r2SCAN+rVV10 shifted to the HSE06 gap run on C7H8Br2Pd [Pnma] finished: refractive index at long wavelengths = 1.97, electronic permittivity = 3.90, refractive index at 589 nm = 2.06, birefringence at long wavelengths = 0.258, birefringence at 589 nm = 0.323, Abbe number = 13
r2SCAN run on Eu on ZnO(000-1) finished: interface energy = -5.16 J/m²
r2SCAN run on GaNiLa2 [P21/m] finished: mean interband ε2 from 800 to 2500 nm = 35
r2SCAN run on AlMn4Zr5 [Pmmm] finished: volume = 18.9 Å³ per atom
r2SCAN run on Ga2In5Mg [I4/mmm] finished: reflectance (450 nm) = 90 %, reflectance (550 nm) = 89 %, reflectance (633 nm) = 88 %, reflectance (650 nm) = 87 %
HSE06 run on Ba4Se3Te [Pmmm] finished: volume = 38.3 Å³ per atom
r2SCAN run on YAlO2S [P4mm], at 600 K finished: lattice thermal conductivity (a) = 12 W/(m K), lattice thermal conductivity (b) = 12 W/(m K), lattice thermal conductivity (c) = 8.3 W/(m K)
r2SCAN run on UPO4Cl [Cmcm] (remark: doubtful) finished: density of states within about 0.4 eV of the Fermi level = 0.253 states/eV per atom, spin polarisation near the Fermi level = 99.99 %
r2SCAN run on CuSrF6 [R-3m] finished: permittivity at 633 nm (ε1) = 3.6, permittivity at 633 nm (ε2) = 2.2
r2SCAN shifted to the HSE06 gap run on Na2Np2HfS6 [C2/m] finished: refractive index at 589 nm (perpendicular to the ab plane) = 2.33, refractive index at 589 nm (along a) = 2.84, refractive index at 589 nm (along b) = 2.98
MACE-MPA-0 (machine-learned potential) run on CsKTe [P42/mmc] finished: volume = 53.5 Å³ per atom
r2SCAN+U shifted to the HSE06 gap run on Ca3Mn2O7 [Cmcm] finished: refractive index at long wavelengths = 2.33, electronic permittivity = 5.45, refractive index at 589 nm = 2.51, birefringence at long wavelengths = 0.039, birefringence at 589 nm = 0.101, onset of direct absorption at 1 per μm = 2.83 eV
r2SCAN+rVV10 with HSE06 band edges run on orthorhombic Sb2Se3 [Pnma], Sb on Se's site, site 4c at 0.11 0.25 0.96, in the growth that favours it most (remark: The perfect crystal gains by a distortion that a defect or a carrier set off in another calculation, so it is probably unstable at 0 K, and these numbers are for the undistorted form) finished: formation energy with Fermi level at valence band top (charge +1) = 0.86 eV, formation energy with Fermi level at valence band top (charge 0) = 1.40 eV, formation energy with Fermi level at valence band top (charge -1) = 1.70 eV
HSE06 + spin-orbit coupling run on SiGe (3.125% Ge)/SiGe (25% Ge) grown on Si(110) finished: electron barrier from the first layer into the second = 0.0533 eV, hole barrier from the first layer into the second = -0.241 eV, calculated first layer's gap = 1.09 eV, calculated second layer's gap = 0.907 eV
r2SCAN run on Ca2MgRh2Sn3 [Cm] finished: states at the Fermi level per eV per atom of its element (Ca 3d) = 0.29, states at the Fermi level per eV per atom of its element (Rh 4d) = 0.43, states at the Fermi level per eV per atom of its element (Sn 5s) = 0.046, states at the Fermi level per eV per atom of its element (Sn 5p) = 0.40
r2SCAN run on Pd2Rh2Hf3 [C2/m] finished: plasma frequency = 3.22 eV, rms Fermi velocity = 3.73 ×10⁵ m/s, resistivity times mean free path = 19.3 ×10⁻¹⁶ Ω m², lowest plasma frequency = 2.92 eV, highest plasma frequency = 3.57 eV, resistivity times mean free path along best axis = 15.5 ×10⁻¹⁶ Ω m²
vdW-DF-cx run on NbNaTe2 [P-6m2] finished: elastic constant C33 = 89.64 GPa, elastic constant C44 = 20.03 GPa, Poisson's ratio (Hill average) = 0.271, longitudinal speed of sound in a polycrystal = 3.833 km/s, transverse speed of sound in a polycrystal = 2.148 km/s, elastic Debye temperature = 241.3 K
HSE06 + spin-orbit coupling run on LuCsS2 [R-3m], conduction electrons finished: Seebeck coefficient at 900 K (doping 1e+18 per cm³) = -646 μV/K, Seebeck coefficient at 900 K (doping 1e+19 per cm³) = -448 μV/K, Seebeck coefficient at 900 K (doping 1e+20 per cm³) = -254 μV/K, Seebeck coefficient at 900 K (doping 1e+21 per cm³) = -95 μV/K
r2SCAN+D3(BJ) run on beta-CuI [P-3m1] finished: lattice constant a = 4.097 Å, lattice constant c = 7.199 Å [experiment: CuI (P-3m1): a = 4.15 Å (nanostructure, high-resolution TEM and selected-area electron diffraction)]
r2SCAN run on Ga2Zn5Sr5 [C2/m] finished: states at the Fermi level = 0.70 per eV per atom
r2SCAN run on AuY2C [P63/mmc] finished: interband ε2 (3 eV) = 13, interband ε2 (5 eV) = 3.7
r2SCAN run on W4TbNa5O16 [I41/a] finished: mean Bader charge (Na) = 0.90 e, mean Bader charge (Tb) = 2.30 e, mean Bader charge (W) = 2.96 e, mean Bader charge (O) = -1.17 e
HSE06 run on PtAg2Cl6 [R-3] finished: calculated band gap = 2.78 eV
r2SCAN+D4, without spin-orbit coupling run on SbCl3F2 [I-4] finished: mean electron effective mass = 0.81 electron masses